Calculations on Au2ZnSn (Pmmn) with r2SCAN meta-GGA yield a V_zz at the Zn nucleus of -3.32 ×10²¹ V/m², a Zn-site field-gradient asymmetry parameter of 0.74, a magnitude of e²qQ/h at the Zn site of 9.78 MHz, a highest NQR transition frequency for Zn of 2.70 MHz, a V_zz at the Sn nucleus of 8.91 ×10²¹ V/m² and a Sn-site field-gradient asymmetry parameter of 0.17. With DD-RSH-CAM, we obtain for Ni incorporated on the Be sublattice in tetragonal Ag₂BeSiSe₄ (I4̄) a (0/-1) level relative to the valence band maximum of 2.84 eV and a (0/-1) level's depth below the conduction band minimum of 0.06 eV. Calculations on monoclinic KBeInCl₄ (P2₁/m) with r²SCAN+rVV10 yield an occupied Cl 3p band centre relative to the VBM of -2.47 eV. With r2SCAN meta-GGA, we obtain for Cr3Rh3Ir2 (Immm) an avg. Im ε_inter for λ from 800 to 2500 nm of 74. With r²SCAN+rVV10, we obtain for smirnite (Bi₂O₂(TeO₃)) an ε(0) of 31. In experiments on Bi2O2(TeO3) (Aem2), the static permittivity is 62 (single crystal, along a, 295 K, AC dielectric measurement). With DFT (PBEsol), we obtain for tetragonal MgTiAgIn (P4mm) (remark: without LO-TO splitting) an ω_max(Γ) of 221 cm⁻¹. With r²SCAN+D4, we obtain for triclinic C₆H₈Cl₄Hg₂N₂ (P1̄) a volume per atom of 14 A^3/atom. When it is measured, the volume is 13.95 Å³/atom (100 K, diffraction). Calculations on CuAuF5 (C2/c) with r²SCAN+rVV10 yield a total magnetic moment per atom of 0.0 Bohr magnetons per atom. With r2SCAN meta-GGA, we obtain for orthorhombic Cs₂RuO₄ (Pnma) a computed lowest direct bandgap of 1.39 eV. Calculations on orthorhombic Hf₄Ni₃Rh (Pmm2) with r2SCAN meta-GGA yield a V_zz at the Rh nucleus of 7.99 ×10²¹ V/m² and a Rh-site field-gradient asymmetry parameter of 0.52. Calculations on the (112̄0) surface plane of rhombohedral NaInSe₂ (R3̄m) (4.0 Å thick) with LAK yield an E_vac − E_VBM of 5.9 eV. Calculations on triclinic LaTaON₂ (P1) with r2SCAN meta-GGA yield a modulus of elasticity in shear of 107 GPa and a Young's modulus E of 273 GPa. With a learned potential, Reuss's bound at 300 K, on a structure that the potential relaxed and DFT didn't, we obtain for monoclinic GeO₂ (P2₁/c) a K_R (300 K, MLIP) of 261.5 GPa. Measurements on GeO2 (P42/mnm) find a bulk modulus of 259 GPa (single crystal, ultrasonics). With WC, we obtain for the (100) surface plane of monoclinic TiNb₄ (C2/m) (13.4 Å thick) a workfunction of 3.8 eV. With SevenNet-0 (machine-learned potential), we obtain for Pd6GeSi2 (P-62m) (remark: doubtful: it relaxed to a cell whose proportions differ from the given one's by over 8%; without LO-TO splitting) an ω_max(Γ) of 307 cm⁻¹. Calculations on a Sr(001)/Ti-terminated Ti₂AlC(0001) stack with r²SCAN+rVV10 yield an ideal work of separation of 1.68 J m⁻², an adhesion energy W_ad (capped at twice the metal's surface energy) of 0.84 J m⁻², an equilibrium contact angle of 0 ° and an interfacial separation of 3.00 Å.